DFT results

Within r2SCAN+rVV10, ScYNa2Te4 (P2/m) is found to have an E_hull of 8 meV per atom, a cohesive energy Ec of 4.09 eV/atom, a calculated density of 4.81 g/cc and a spin-orbit-corrected formation energy per atom of -1.477 eV/atom. Chlorine replacing oxygen (Cl(O)) in o-P2O5 (Wyckoff position 16b at (0.08, 0.31, 0.02), most favourable chemical potential limit for the defect) was studied in r2SCAN with HSE06 band edges (remark: further charges may be stable), where its charge-state +1 formation energy (EF at the VB maximum) equals -2.61 eV, its charge-state 0 formation energy (EF at the VB maximum) equals 2.09 eV and its charge-state -1 formation energy (EF at the VB maximum) equals 6.63 eV. O on Te's site in rock-salt SrTe (Fm-3m) was studied in DD-RSH-CAM (remark: further charges may be stable), where its (2+/0) thermodynamic transition level above the valence band edge equals 0.30 eV and its (2+/0) thermodynamic transition level below the conduction band edge equals 2.61 eV. Within r2SCAN with independent particles and HSE06's gap, where absorption reaches 1 per μm, Ga2MgS4 (C2/c) (r2SCAN-optimized structure) is found to have a theoretical optical band gap energy of 3.45 eV. P on Cr's site in CrO3 (Ama2) was studied in HSE06, where its (3+/2+) thermodynamic transition level above the valence band edge equals 0.46 eV, its (3+/2+) thermodynamic transition level below the conduction band edge equals 2.95 eV, its (1+/0) thermodynamic transition level above the valence band edge equals 1.38 eV, its (1+/0) thermodynamic transition level below the conduction band edge equals 2.04 eV, its (0/1−) thermodynamic transition level above the valence band edge equals 2.40 eV and its (0/1−) thermodynamic transition level below the conduction band edge equals 1.01 eV. Within r2SCAN+rVV10, amorphous 76.5SiO2·12.3Al2O3·7.4B2O3·3.7P2O5 (remark: a learned potential made the glass; this method failed its lab check; its conductivities tend to be low) is found to have an Allen–Feldman (AF) thermal conductivity at T = 300 K of 0.876 W/m·K and a thermal diffusivity coefficient at 300 K of 0.505 mm²/s. The (001) facet of Ir2CaNaO6 (Pmmn) was studied in r2SCAN, where its surface formation energy equals 0.71 J/m². Within r2SCAN, Ge5Se4S (C2/m) is found to have a density of states at the Fermi level of 0.001 per eV per atom. Within r2SCAN+U, NpAuAg2Cl8 (P-1) is found to have a volume per atom of 27.7 A^3/atom. Within r2SCAN+rVV10, ScRb2Se3 (Cmcm) is found to have an electric field gradient Vzz at Rb of 2.24 ×10²¹ V/m², an asymmetry parameter η of the Rb EFG tensor of 0.37, a magnitude of CQ(Rb) of 7.23 MHz, a highest Rb NQR frequency of 3.70 MHz, an electric field gradient Vzz at Sc of 2.05 ×10²¹ V/m² and an asymmetry parameter η of the Sc EFG tensor of 0.20. Within HSE06, SnHfCd2Cu4S8 (Amm2) (uniaxially strained by -0.8% along [100]) is found to have a maximum first-shell Hf–neighbour separation r_max of 2.398 angstrom and an average lateral strain of 0.279 %. Y2NiSi3 (P6/mmm) was studied in r2SCAN, where its elastic tensor component C11 equals 263 GPa, its elastic tensor component C12 equals 76.2 GPa, its elastic tensor component C13 equals 47.4 GPa, its elastic tensor component C33 equals 167 GPa and its elastic tensor component C44 equals 71.2 GPa. Within r2SCAN, the 193Ir Mössbauer spectrum of Y2FeIr4B4 (Fmmm) is found to have a site-averaged isomer shift δIS (rel. to Ir metal) of 0.36 mm/s. RhRuSc6 (I4/mmm) was studied in r2SCAN, where its average Bader volume of Sc equals 18.1 Å³, its average Bader volume of Ru equals 30.1 Å³ and its average Bader volume of Rh equals 28.8 Å³. Within PET-OMAD-S (machine-learned potential), BiSc4S3 (I4/mmm) (uniaxially strained by -2% along [110]) is found to have a volume per atom of 19.4 A^3/atom. VTaO5 (P21/c) was studied in r2SCAN, where its rms displacement u_rms of O along [100] at T = 298 K equals 0.123 angstrom, its u_rms(O) along b at 298 K equals 0.122 angstrom and its r.m.s. amplitude of thermal vibration of O along the c-axis at T = 298 K equals 0.124 angstrom. Within HSE06 with spin–orbit coupling, electrons in RhSeF (P3m1) is found to have a maximum PF/τ at 300 K of 6.4 ×10¹⁰ W/(m K² s), a maximum PF/τ at 600 K of 29 ×10¹⁰ W/(m K² s) and a maximum PF/τ at 900 K of 60 ×10¹⁰ W/(m K² s). Within r2SCAN+rVV10, S24AsI3 (R3m) is found to have a shear modulus of 6.9 GPa, a modulus of elasticity of 17.3 GPa, a Poisson's ratio σ of 0.25, a calculated density of 2.68 g/cc, a modulus of hydrostatic compression of 11.0 GPa and a universal elastic anisotropy index of 0.39. Measurements on ZnS (P63mc) find a volume of 19.76 Å³/atom (10-layer polytype, diffraction). Measurements on ZnS (phase not stated) find a bulk modulus of 76.37 GPa. Measurements on ZnS (wurtzite, P63mc) find a density of 4.1 g/cm³ (synthetic). Within r2SCAN, 10H-ZnS is found to have a volume V at T = 300 K of 19.73 A^3/atom, a ρ(300 K) of 4.10 g/cc, a bulk modulus without zero-point or thermal effects of 79 GPa and a bulk modulus at 0 K of 77 GPa. Within r2SCAN, Al2MnSe2S2 (C2) is found to have a F_vib(50 K) of 42 meV per atom, a F_vib(100 K) of 39 meV per atom, a F_vib(200 K) of 23 meV per atom, a F_vib(600 K) of -121 meV per atom and a F_vib(1000 K) of -337 meV per atom. CrFe2I8 (Cm) was studied in r2SCAN+U+rVV10, where its E_hull equals 96 meV per atom, its calculated density equals 4.80 g/cc and its spin-orbit-corrected formation energy per atom equals -0.334 eV/atom. Au7Ag2 (P-31m) was studied in r2SCAN, where its ΔHf equals -0.04 eV/atom. crystalline Ni3W in contact with a-ZrO2, with 2 O/nm² at the interface was studied in r2SCAN with HSE06 band edges (remark: a learned potential made the glass; doubtful), where its p-type SBH equals 3.573 eV. Within HSE06 with spin–orbit coupling, electrons in cubic Hf3N4 (I-43d) is found to have a maximum PF/τ at 300 K of 5.1 ×10¹⁰ W/(m K² s), a maximum PF/τ at 600 K of 14 ×10¹⁰ W/(m K² s) and a maximum PF/τ at 900 K of 25 ×10¹⁰ W/(m K² s). Within r2SCAN, MoTiGe4 (C2/m) is found to have a ⟨ε2^inter⟩ (800–2500 nm) of 30. BaNd2MnS5 (I4/mcm) was studied in r2SCAN, where its maximum phonon frequency equals 406 cm^-1, its maximum ωLO(Γ) equals 404 cm^-1, its average phonon frequency equals 168 cm^-1, its Debye temperature from the mean lattice vibrational frequency equals 322 K, its largest frequency gap in the phonon band structure equals 78 cm^-1 and its energy of zero-point lattice vibrations equals 31.3 meV per atom. Within r2SCAN with spin–orbit coupling, CB electrons in AuYBaSe3 (Cmcm) is found to have a maximum PF/τ at 300 K of 6.4 ×10¹⁰ W/(m K² s), a maximum PF/τ at 600 K of 18 ×10¹⁰ W/(m K² s) and a maximum PF/τ at 900 K of 31 ×10¹⁰ W/(m K² s). Within PBEsol, ZnCuNiSc (F-43m) is found to have a lowest zone-center optical phonon frequency (negative if imaginary) of 120.1 cm^-1, a λep of 0.603 and an electron mean free path λ (300 K) of 3.911 nm. SnCaS2 (P21/m) was studied in HSE06 with spin–orbit coupling, where its S_undoped(600 K) with DOS scattering equals -16 uV/K and its S_undoped(900 K) with DOS scattering equals 66 uV/K. PbAg2K2F6 (C2/m) was studied in HSE06, where its theoretical band gap equals 4.22 eV. Within an estimate of Ce³⁺'s light (r2SCAN+U ΔSCF and a learned potential's force constants), KSr2Si4O10F (P-1) is found to have a Ce(III) luminescence Stokes shift (est.) of 0.40 eV and an estimated FWHM of each of the two Ce³⁺ emission bands at 300 K of 249 meV. C2/m Pt3Si(110) on F-43m BeS(110) was studied in r2SCAN+rVV10 (remark: this method failed a lab check: work of separation), where its work of separation equals 1.09 J/m².